| formula | space group | system | experiment | method | remark | result |
|---|---|---|---|---|---|---|
| triclinic Cu1 Mn2 O8 P2 | P-1 | - | - | r²SCAN+U | - | mean Bader charge (Cu) 1.24 e; mean Bader charge (Mn) 1.61 e; mean Bader charge (P) 3.87 e; mean Bader charge (O) -1.52 e |
| trigonal Mo2 O8 Tl1 Y1 | P-3m1 | - | - | DFT (r2SCAN) | - | electron density of states mass 4.7 m_e; effective density of conduction states at 300 K 2.6e+20 per cm³; distance to the next conduction band 0.00 eV; hole mass 1.9 m_e; hole density of states mass 2.2 m_e; effective density of valence states at 300 K 8.4e+19 per cm³ |
| monoclinic F12 K2 Mg1 V3 | C2/m | - | - | r²SCAN+U | - | net magnetic moment 0.39 μB per atom |
| rhombohedral N1 Sc2 (10-11) | R-3m | outermost layer Sc, subsurface N | - | DFT (r2SCAN) | - | mean surface energy 1.61 J/m²; mean tensile surface stress averaged over directions 1.6 N/m |
| tetragonal Bi1 Pt2 Sc2 | P4/mbm | - | - | DFT (r2SCAN) | - | quadrupole coupling size (Bi) 80.3 MHz; highest NQR line (Bi) 13.4 MHz |
| monoclinic Ce2 Co1 Mn1 O2 Sb2 | Pm | - | - | DFT (r2SCAN) | - | states at Fermi level with spin-orbit coupling 0.65 per eV per atom |
| CaIrInSn | Cmc21 | - | - | DFT (r2SCAN) | - | width of hyperbolic range 0.00 eV; mean interband ε2 from 800 to 2500 nm 26 |
| monoclinic Pt2 S2 Se4 Sn1 | C2 | - | - | rVV10 | - | computed band gap 0.29 eV |
| AgBiS2 | R-3m | - | - | r²SCAN + SOC | The undoped crystal's own electrons and holes change the coefficient by 10 μV/K or more up to 10¹⁹ per cm³ at 600 K and up to 10²⁰ at 900 K, and the second set's often at heavier doping and lower temperature too. Those values hang on the gap, and on giving electrons and holes the same relaxation time. r2SCAN usually makes a gap too narrow. HSE06 gives these bands a gap of 0.67 eV | undoped conductivity over relaxation time (300 K) 0.0026 ×10¹⁸ per Ω m s; undoped conductivity over relaxation time (600 K) 0.31 ×10¹⁸ per Ω m s; undoped conductivity over relaxation time (900 K) 2.0 ×10¹⁸ per Ω m s |
| triclinic Co1 Ni2 O6 Sb1 | P1 | - | - | r²SCAN+U | - | energy above hull 65 meV/atom; density 6.30 g/cm³; formation energy with spin-orbit coupling -1.338 eV/atom |
| trigonal Pb1 Se3 Sn1 Zn1 | P3m1 | - | - | PET-MAD-S 1.6 (machine-learned potential) | doubtful: it relaxed to a cell whose proportions differ from the given one's by over 8% | formation energy -0.53 eV per atom |
| hexagonal C3 Ga1 Ta4 | P63/mmc | - | - | DFT (r2SCAN) | - | volume 12.7 Å³ per atom |
| Cl interstitial at the Ti5Si3(0001)/Si0.5Ge0.5(111) interface | - | incorporated dose: 1.88x10^14 at/cm2 | - | hybrid DFT (HSE06) | the contact is strongly strained; a lone dopant may differ; an idealized interface; the same calculation in r2SCAN failed its lab check | partition energy (inside Ti5Si3 less inside Si0.5Ge0.5) -4.03 eV |
| cubic ThB6 (thorium hexaboride) | Pm-3m | electron carriers | - | r²SCAN + SOC | The undoped crystal's own electrons and holes change the coefficient by 10 μV/K or more up to 10²¹ per cm³ at 300 K, up to 10²¹ at 600 K and up to 10²¹ at 900 K, and the second set's often at heavier doping and lower temperature too. Those values hang on the overlap, and on giving electrons and holes the same relaxation time. r2SCAN can close a real gap | Seebeck coefficient at 900 K (doping 1e+18 per cm³) -3 μV/K; Seebeck coefficient at 900 K (doping 1e+19 per cm³) -3 μV/K; Seebeck coefficient at 900 K (doping 1e+20 per cm³) -3 μV/K; Seebeck coefficient at 900 K (doping 1e+21 per cm³) -2 μV/K |
| largely disordered Au3Hf/HfSiO4 stack, with 4.5 interfacial O atoms per nm² | - | - | - | r²SCAN with HSE06 band edges | a learned potential made the glass; doubtful | hole barrier 3.825 eV |
| trigonal Ac1 Ba1 O6 Pu1 | P-31c | - | - | DFT (r2SCAN) | - | computed least direct gap 2.09 eV; computed band gap with spin-orbit coupling 1.56 eV |
| hexagonal lanthanum oxide | - | H_i, under the most favorable growth conditions for the defect | - | r²SCAN with HSE06 band edges | further charges may be stable | formation energy with Fermi level at valence band top (charge +1) -1.73 eV; formation energy with Fermi level at valence band top (charge -1) 4.70 eV |
| AlB2-type VB2 | P6/mmm | - | volume = 7.82 Å³/atom (diffraction) | SOGGA11 | - | volume 8.2 Å³ per atom |
| Ag2ZnP2S6 | C2/c | - | - | r²SCAN+rVV10 | - | formation energy -0.39 eV per atom |
| UN2 | Fm-3m | electrons | - | HSE06 + SOC | - | highest power factor over relaxation time (300 K) 33 ×10¹⁰ W/(m K² s); highest power factor over relaxation time (600 K) 85 ×10¹⁰ W/(m K² s); highest power factor over relaxation time (900 K) 110 ×10¹⁰ W/(m K² s) |
| monoclinic F8 H2 Ir1 Na2 | C2/m | - | - | DFT (r2SCAN) | - | energy above hull 0.0 meV/atom; cohesive energy 3.77 eV/atom; density 4.40 g/cm³; formation energy with spin-orbit coupling -2.167 eV/atom; cohesive energy with spin-orbit coupling 3.72 eV/atom |
| monoclinic Ag2 Cs2 Pu1 Se4 | C2/m | - | - | r²SCAN+rVV10 | - | formation energy -1.19 eV per atom |
| CuSe2 (010) on a K (100) substrate | - | - | - | r²SCAN+rVV10 | - | work of separation 1.43 J/m²; shortest distance across 2.96 Å; contact potential 3.03 eV |
| tetragonal Ag1 Ti2 | I4/mmm | - | - | DFT-PBEsol | - | volume 16.6 Å³ per atom |